DFT results

r²SCAN predicts that DyBiOS2 in P4/nmm has a ΔE_f of -1.94 eV atom⁻¹. r²SCAN predicts that KBiF4 in P4/mmm has a ΔE_f of -2.77 eV atom⁻¹. HSE06 predicts that Rb2LiAlF6 in P-3m1 has a calculated E_gap of 9.43 eV. r²SCAN+rVV10 gives Pb2BrCl3 in Pn-3m a ΔE_f of -1.31 eV atom⁻¹. r²SCAN gives Sr3SnS in R-3c a calculated E_gap of 1.00 eV. r²SCAN gives CrB-type VB in Cmcm a cell volume per atom of 9.0 A^3/atom. In the lab, it shows a volume of 9.16 Å³/atom (295 K, diffraction). r²SCAN gives GdTe in P-6m2 a calculated E_gap of 0.00 eV. In the lab, GdTe (cubic, Fm-3m) shows a band gap of 0 eV (metallic, no gap). PBE gives CrSeCl in P213 a D_calc of 4.71 g/cm³, a decomposition energy (negative if stable) of 308 meV atom⁻¹, an atomisation energy per atom of 3.23 eV atom⁻¹ and an electronic density of states at the Fermi level N(E_F) of 0.59 per eV per atom. r²SCAN+rVV10 predicts that SnVF8 in Imm2 has a cell volume per atom of 14.1 A^3/atom. r²SCAN predicts that Cs3Au3Sb2 in Cmce has a D_calc of 6.39 g/cm³, a decomposition energy (negative if stable) of -44 meV atom⁻¹ and an atomisation energy per atom of 2.76 eV atom⁻¹. r²SCAN+rVV10 predicts that a freestanding sheet of WSeTe in P63mc (3 layers thick) (remark: doubtful) has a conduction band minimum below the vacuum level of 5.47 eV. PBEsol predicts that ZrNbCN in P3m1 has a lowest q = 0 optical phonon frequency ν_opt (minus sign if imaginary) of 191.2 cm^-1, a phonon resistivity ρ_ph perpendicular to c at T = 300 K of 27.92 μΩ-cm, a c-axis electron-phonon resistivity at 300 K of 13.39 μΩ-cm, a λ_e-ph of 0.276 and an electron MFP at 300 K of 12.28 nm. r²SCAN gives Sc2Pt3Si2 in Pbam (wavelength: 633, thickness: 10) a C* value in CIELAB colour space of 5, an α_sol (flat surface) of 51 %, a luminous transmittance T_lum at a film thickness of 10 nm of 19 % and a width of the photon-energy interval showing hyperbolic behaviour of 0.02 eV. r²SCAN predicts that MnZnSn in P4/nmm has a D_calc of 7.21 g/cm³, a decomposition energy (negative if stable) of 34 meV atom⁻¹, an atomisation energy per atom of 2.69 eV atom⁻¹ and an electronic density of states at the Fermi level N(E_F) of 0.50 per eV per atom. r²SCAN+U gives GdBiFe2O6 in Pmc21 a magnetization M of 0.00 μB per atom. r²SCAN+rVV10 gives kalsilite (KAlSiO4) in P63 a cell volume per atom of 14.2 A^3/atom. Measurements on it find a volume of 14.35 Å³/atom (diffraction). PBE predicts that W3Ge2Si4 in C2/m has a separation of the closest pair of atoms of 2.617 angstrom. r²SCAN predicts that TiSi in Cmmm has a ΔE_f of -0.53 eV atom⁻¹. Experiment gives TiSi (orthorhombic, Pnma) a formation enthalpy of -39.2 kcal/mol. r²SCAN+SOC predicts that Re3Ga in Pm-3n has a calculated E_gap of 0.00 eV. r²SCAN predicts that alpha-Ti ((0001) biaxial strain, ε = -1.6%) has a lowest q = 0 optical phonon frequency ν_opt (minus sign if imaginary) of 141.7 cm^-1, a phonon resistivity ρ_ph perpendicular to c at T = 300 K of 43.82 μΩ-cm, a c-axis electron-phonon resistivity at 300 K of 40.65 μΩ-cm, a λ_e-ph of 0.499 and an electron MFP at 300 K of 3.195 nm. When unstrained Ti (P63/mmc) is measured, the electron–phonon coupling constant is 0.38 (empirical, from tunnelling, Tc and specific heat). When unstrained Ti (hcp (α), P63/mmc) is measured, the resistivity is 46.9 μΩ cm (single crystal, in the basal plane, 300 K). When unstrained Ti (hexagonal, P63/mmc) is measured, the resistivity is 48 μΩ cm (single crystal, along c, 298 K). mBJ predicts that ZnTe in F-43m has a calculated E_gap of 2.53 eV. Experiment gives it a band gap of 2.39 eV (2 K). r²SCAN gives CuCr2O4(SO4)2 in P-1 a calculated direct gap E_g^dir of 0.32 eV. LDA predicts that MgCd2Te3 in I-4m2 has an electron band mass of 0.10 m_e. r²SCAN gives Ga2Al4O9 in P-3c1 a ΔE_f of -2.89 eV atom⁻¹.